| crystal | space group | system | theory | remark | result | expt. |
|---|---|---|---|---|---|---|
| ordered Cd0.2Zn0.8Se | I-4m2 | - | r2SCAN meta-GGA | - | shear modulus 25.8 GPa; Young's modulus 68.0 GPa; Poisson ratio 0.32; density 5.35 g/cm³; hydrostatic bulk modulus 62.1 GPa; universal anisotropy index 0.76 | - |
| LaFeGaAl2 | P4/mmm | - | r2SCAN meta-GGA | - | nearest neighbours (Fe–Al) 2.29 Å; nearest neighbours (Fe–Ga) 2.31 Å; nearest neighbours (La–Ga) 3.24 Å | - |
| Ag2SeCl | P21/c | - | r2SCAN meta-GGA | - | computed band gap 0.79 eV | - |
| Sr2Mg3Rh2 | C2/m | - | r2SCAN meta-GGA | metallic, and in good metals electrons carry most of the heat | bulk over shear modulus 2.01; longitudinal sound speed 4.16 km/s; transverse sound speed 2.28 km/s; mean sound speed 2.54 km/s; Debye temperature 262 K; minimum lattice thermal conductivity 0.58 W/(m K) | - |
| Zr4CN3 | Pm-3m | - | r2SCAN meta-GGA | - | mean surface energy of the equilibrium shape 1.579 J/m²; share of the equilibrium shape on its main form of face 100 %; flatness of the equilibrium shape 1; elongation of the equilibrium shape 1; sphericity of the equilibrium shape 0.81; formation energy of a 5 nm particle -1.559 eV per atom | - |
| TiSnO3 | P21/m | hydrogen in an interstitial position (H_i), growth conditions giving the lowest defect formation energy | r2SCAN+rVV10 with HSE06 band edges | further charges may be stable | formation energy with Fermi level in mid gap 1.07 eV | - |
| Ir6Al2B | Fm-3m | (111) slab, 13.6 Å thick layer | r2SCAN meta-GGA | - | computed band gap 0.00 eV | - |
| BeP2 | C2/c | - | r2SCAN+rVV10 | - | largest acousto-optic figure of merit for longitudinal sound 4.93 10⁻¹⁵ s³/kg; largest Brillouin figure n⁷p²/ρv 1045.7 10⁻⁹ m² s/kg; change of the mean refractive index with pressure 4.68 10⁻³ per GPa; largest stress-optic coefficient 13.5 per TPa | - |
| HfMoSi | Pnma | (112) slab | r2SCAN meta-GGA | - | surface energy 2.45 J/m2 | - |
| Rb2Li2GeO4 | P-1 | - | r2SCAN meta-GGA | - | electron Frohlich coupling 3.32; electron polaron binding 135 meV; electron polaron mass 0.90 m_e; hole Frohlich coupling 11.9; mean longitudinal polar phonon 39 meV | - |
| Ag2Al2SeS3 | C2/m | - | PET-OMAD-S (machine-learned potential) | - | lowest optical phonon at the zone centre (negative if imaginary) 10.43 cm⁻¹ | - |
| CoPt3 | P4/nmm | - | optB88-vdW | - | net moment 0.52 μB/atom | Co0.25Pt0.75 (Pm-3m): saturation moment per atom 0.61 μB |
| Nb2Fe3Ru | P63/mmc | - | r2SCAN meta-GGA | metallic, and in good metals electrons carry most of the heat | bulk over shear modulus 2.73; longitudinal sound speed 5.61 km/s; transverse sound speed 2.78 km/s; mean sound speed 3.12 km/s; Debye temperature 385 K; minimum lattice thermal conductivity 1.1 W/(m K) | - |
| NaMgPuCl6 | P-31c | - | r2SCAN+U | - | quadrupole coupling size (Mg) 0.114 MHz; highest NQR line (Mg) 0.031 MHz; field gradient Vzz (Cl) -5.62 ×10²¹ V/m²; field gradient's asymmetry (Cl) 0.16; quadrupole coupling size (Cl) 11.1 MHz; highest NQR line (Cl) 5.57 MHz | - |
| Cd2ZnS2Te | P3m1 | ε_[1-100] = -0.75%, uniaxial | HSE06 hybrid DFT | - | computed band gap 0.49 eV | - |
| KVCl6 | F-43m | ε_[111] = -2%, uniaxial | GGA-PBEsol | - | volume 27.3 Å³/atom | - |